At the r2SCAN+rVV10 level, monoclinic Ti₈Se₃ (001) with a hexagonal Mg (101̄0) overlayer shows a separation work of 1.71 J/m^2, a shortest nearest-neighbor distance across the interface of 2.68 angstrom and a V_CPD of -0.0994 eV.
At the r2SCAN meta-GGA level, Cu2RuO5 (C2/m) shows a ∂E_g/∂p of -22.2 meV/GPa, a theoretical ∂E_g/∂(ln V) of 0.82 eV, a theoretical dE_g^dir/d ln V of 0.62 eV, a d(log moment)/d(log volume) of -0.06 and a bulk modulus of elasticity of 37.0 GPa.
At the HSE06 hybrid DFT level, Pd₂PtSc (#123) shows a single-crystal elastic constant C13 of 131.5 GPa, a single-crystal elastic constant C33 of 236.4 GPa, a single-crystal elastic constant C44 of 97.80 GPa, a Voigt-Reuss-Hill Poisson ratio ν_VRH of 0.311, a longitudinal sound speed in the polycrystalline material of 4.743 km s⁻¹ and a transverse sound velocity v_t of the polycrystalline aggregate of 2.483 km s⁻¹.
According to r2SCAN+rVV10, ordered Rb₁.₅Na₀.₅NpTe₃ (#12) has an E_f of -1.25 eV per atom.
At the r2SCAN meta-GGA level, FeCoIrPt (P42/mmc) shows a magnetic moment per atom of 0.00 Bohr magnetons per atom.
According to r2SCAN meta-GGA, Ta₄ZrS₈ (#194) has a CIE 1976 lightness of 67, a color coordinate a* of -2, a CIELAB yellow-blue coordinate b* of 3 and a CIELAB chroma of 4.
According to r2SCAN meta-GGA, AlV₂C MAX phase (#194) has a coefficient of thermal expansion (CTE) in the a direction at 300 K of 7.2 ppm/°C, an axial thermal expansivity (1/b)(db/dT) at 300 K of 7.2 ppm/°C and a coefficient of thermal expansion (CTE) in the c direction at 300 K of 6.5 ppm/°C. Measurements on it find a linear thermal expansion coefficient of 9.1 10⁻⁶/K (powder, in the basal plane, 298 to 1073 K, high-temperature X-ray diffraction) and a linear thermal expansion coefficient of 10 10⁻⁶/K (powder, along c, 298 to 1073 K, high-temperature X-ray diffraction).
According to r2SCAN+DMFT at 600 K with U = 7.2 eV and a fixed double counting, paramagnetic, Au₇Pd₃Ni (#8) (u: 7.2, double counting: fixed, bands: r2scan, kelvin: 600) has a DMFT spectral gap in the paramagnetic state of 0.0 eV, a largest PM-state long-lived site magnetic moment along one axis calculated with DMFT of 0.60 Bohr magnetons and a maximum instantaneous local moment along a single axis (DMFT) of 1.00 Bohr magnetons.
At the r2SCAN meta-GGA level, Y₄CS₃ (#65) shows a N_4d(E_F) of Y in states/(eV·Y atom) of 0.44, a N_2p(E_F) of C in states/(eV·C atom) of 0.076 and a N_3p(E_F) of S in states/(eV·S atom) of 0.058.
According to r2SCAN shifted to the HSE06 gap, HfLa₂SrO₆ (#146) has a direct absorption onset at α = 1 μm⁻¹ of 5.98 eV, a theoretical absorption onset relative to the band gap of 0.30 eV, a direct absorption onset at α = 10 μm⁻¹ of 6.12 eV, a linear absorption coefficient (direct transitions, 589 nm) of 0.00 per μm and an ideal solar cell efficiency η (thickness L = 0.5 μm, direct absorption) of 0.0 %.
At the r2SCAN+rVV10 level, EuNa₃Br₆ (#146) shows an E_f of -1.79 eV per atom.
At the r2SCAN+rVV10 level, cubic YZn (100) with an orthorhombic NiSi (001) overlayer shows a separation work of 3.88 J/m^2, a shortest nearest-neighbor distance across the interface of 2.73 angstrom and a V_CPD of 1.41 eV.
According to HSE06 hybrid DFT, Te substituting for Si at the C54-TiSi₂(311)/Si(111) interface (1.3×10¹⁴ cm⁻²) (remark: an idealized interface; the same calculation in r2SCAN failed its lab check) has a change in electron barrier height upon doping of -0.18 eV.
At the r2SCAN meta-GGA level, the (311) surface of MoO2 (Fm-3m) (8.9 Å film) shows a largest local magnetic moment (spin contribution) of 1.428 Bohr magnetons.
According to r2SCAN meta-GGA, YSc2Pd4Zn (R-3m) has a volume per atom of 18.0 Å³ per atom.
At the HSE06 hybrid DFT level, UPaCs₂O₆ (#225) shows a theoretical energy gap of 3.80 eV.